## layered LiCoO₂
PBEsol results
S at 298.15 K: 52.68 J/(mol K)
experimental value: standard entropy 52.44 J/(mol K) (298.15 K, adiabatic calorimetry)

## delafossite CuGaO₂ (R3̄m), at 10 GPa
PET-OMAD-S (machine-learned potential) results
S at 298.15 K: 81.24 J/(mol K)
experimental value: CuGaO2 (R-3m) at ambient pressure: standard entropy 83.3 J/(mol K) (298 K)

## hexagonal LiO
PBEsol results
S at 298.15 K: 1.809 k_B per atom
experimental value: standard entropy 13.5 cal/(mol K) for Li2O2 (hexagonal)

## WC-type TaC (P-6m2)
PBEsol results
S at 298.15 K: 45.62 J/(mol K)
experimental value: TaC (Fm-3m): standard entropy 10.1 cal/(mol K) (298 K)

## KYS₂ (R3̄m)
PBEsol results
S at 298.15 K: 126.76 J/(mol K)

## YTlS₂ (R3̄m)
PET-OMAD-S (machine-learned potential) results
S at 298.15 K: 158.16 J/(mol K)

## CaAl2Si2-type BaCd₂As₂ (P3̄m1)
PET-OMAD-S (machine-learned potential) results
S at 298.15 K: 218.70 J/(mol K)

## CdZn₂Se₂Te (P3m1)
PBEsol results
S at 298.15 K: 242.28 J/(mol K)

## wurtzite BeO, at 3 GPa
PBEsol results
S at 298.15 K: 13.900 J/(mol K)
experimental value: BeO (bromellite, P63mc) at ambient pressure: standard entropy 13.77 J/(mol K) (298 K)

## NaInO₂ (R3̄m)
PBEsol results
S at 298.15 K: 88.16 J/(mol K)

## 3R-CuAlO₂, at 2 GPa
PBEsol results
S at 298.15 K: 64.28 J/(mol K)
experimental value: CuAlO2 (R-3m) at ambient pressure: standard entropy 16 cal/(mol K) (298 K)

## CaSr₂Bi₂ (P3̄m1)
PET-OMAD-S (machine-learned potential) results
S at 298.15 K: 242.85 J/(mol K)